## GaS (R3m), in the GaSe lattice
r2SCAN+D4 results
computed lowest direct bandgap: 1.236 eV
measured: unstrained GaS (P63/mmc): smallest direct gap = 2.83 eV (single crystal, 298 K, peak position, possibly excitonic, reflection peak)

## WS2, sheet, two layers, parallel, S over W
DFT (LDA) results
computed lowest direct bandgap: 1.823 eV

## Sr₂ZnN₂ (I4/mmm)
TASK results
computed lowest direct bandgap: 1.905 eV

## CaC2-I (I4/mmm)
DFT-PBEsol results
computed lowest direct bandgap: 2.167 eV

## B4 MgO
HSE06@PBE results
computed lowest direct bandgap: 5.062 eV
measured: MgO (magnesia, Fm-3m): band gap = 7.8 eV

## BaAg2SnS4 (I222), -0.5% biaxial strain in the (001) plane
PBE0@PBE results
computed lowest direct bandgap: 2.726 eV

## α-LiAlO2 (R-3m), -4.5% uniaxial strain along [0001]
r2SCAN+D4 results
computed lowest direct bandgap: 7.570 eV

## KLiTe (P4/nmm), 2 GPa
rev-vdW-DF2 results
computed lowest direct bandgap: 2.847 eV

## B3 BeSe
DFT-HSE06 results
computed lowest direct bandgap: 5.551 eV
measured: smallest direct gap = 5.5 eV (zincblende, direct gap at zone centre)

## Cd₂ZnBr₆ (P-3m1)
PBE+D3(BJ) results
computed lowest direct bandgap: 2.780 eV

## ScAl₃O₆ (Cm), +2.4% biaxial strain parallel to (100)
vdW-DF-cx results
computed lowest direct bandgap: 4.277 eV

## CaCd₂As₂ (P-3m1)
DFT-HSE06 results
computed lowest direct bandgap: 1.103 eV

## ZrGeC₂ (R3m)
DFT (LDA) results
computed lowest direct bandgap: 1.121 eV

## InAlN2 (R3m)
DFT (LDA) results
computed lowest direct bandgap: 0.930 eV
measured: Al0.5In0.5N (alloy, wurtzite, P63mc): optical gap = 2.56 eV (film, sputtered on sapphire, degenerate n-type 10^20-10^21 cm-3, Burstein-Moss shifted)

## Pb2SSe (R-3m)
revPBE results
computed lowest direct bandgap: 0.681 eV
measured: PbS0.5Se0.5 (alloy, Fm-3m): band gap = 0.33 eV (300 K)

## wurtzite AlSb (P63mc)
DFT-PBE results
computed lowest direct bandgap: 0.940 eV
measured: AlSb (F-43m): smallest direct gap = 2.3 eV

## akimotoite (MgSiO₃)
HSE06@PBE results
computed lowest direct bandgap: 8.083 eV
measured: MgSiO3 (enstatite, Pbca): band gap = 8.8 eV (300 K, normal-incidence specular reflectance)

## InAlPAs (Pm), -1.5% strain applied along the [010] axis
rev-vdW-DF2 results
computed lowest direct bandgap: 0.855 eV

## c-BAs
mBJ results
computed lowest direct bandgap: 3.799 eV
measured: smallest direct gap = 4.12 eV (zinc blende, 300 K, spectroscopic ellipsometry)

## GaAlN₂ (R-3m)
GW (G₀W₀@PBE) results
computed lowest direct bandgap: 4.207 eV

## Cs₂AgSbCl₆ double perovskite (Fm-3m), +1.2% biaxial strain parallel to (111)
HSE06@PBE results
computed lowest direct bandgap: 3.313 eV

## Mo₂Se₃Te (P3m1)
DFT-HSE06 results
computed lowest direct bandgap: 1.552 eV
measured: Mo2Se3Te (alloy, P63/mmc): optical gap = 1.42 eV (1 layer, photoluminescence peak)

## LiAuS (Fddd), +2% biaxial strain parallel to (100)
DFT-PBE results
computed lowest direct bandgap: 1.567 eV

## Cu₂S (R-3m)
GW (G₀W₀@PBE) results
computed lowest direct bandgap: 0.618 eV
measured: Cu2S (γ): smallest direct gap = 1.83 eV (film, 300 K, transmission and reflection)